First-principles data

Sr4Ir4CdInSi2 in I4mm / vdW-DF3-opt1 / V/N: 23.6 A^3/atom
Na3Tl2TaSe6 in C2/m / r²SCAN+rVV10 / V/N: 24.6 A^3/atom
LiAgThTe3 in Cmcm / r²SCAN+rVV10 / V/N: 30.1 A^3/atom
Mg3HgS3Se in Cm / r2SCAN / V/N: 24.3 A^3/atom
Li2Zr2Ni2GaAl in P-4m2 / r2SCAN / V/N: 14.2 A^3/atom
RbPbSnBr5 in C2/c / r²SCAN+rVV10 / V/N: 38.1 A^3/atom
Pb2CdSnS4 in P4mm, +1.5% biaxial strain in the (001) plane / r2SCAN / V/N: 25.5 A^3/atom
SrCa3Te2S2 in Cmmm, +0.75% biaxial strain in the (001) plane / PET-MAD-S 1.6 (machine-learned potential) / V/N: 29.3 A^3/atom
CaBi2 in Cmcm / rev-vdW-DF2 / V/N: 30.6 A^3/atom [observed: volume = 30.82 Å³/atom (diffraction)]
Cs3K(SeO3)2 in P-3m1 / r2SCAN / V/N: 23.3 A^3/atom
La3Mg4Ir4 in Immm / r2SCAN / V/N: 21.4 A^3/atom
Ba2Cu2HfSe5 in C2/m / SOGGA / V/N: 23.6 A^3/atom
C6H12Cl2HgN4O3 in P-1 / rVV10 / V/N: 10.5 A^3/atom [observed: volume = 10.76 Å³/atom (294 K, diffraction)]
HfZrCS in R3m / vdW-DF-cx / V/N: 14.9 A^3/atom
cubic Li3Bi in Fm-3m / r2SCAN / V/N: 18.7 A^3/atom
AgMg2GaTe4 in I-4 / r2SCAN / V/N: 32.2 A^3/atom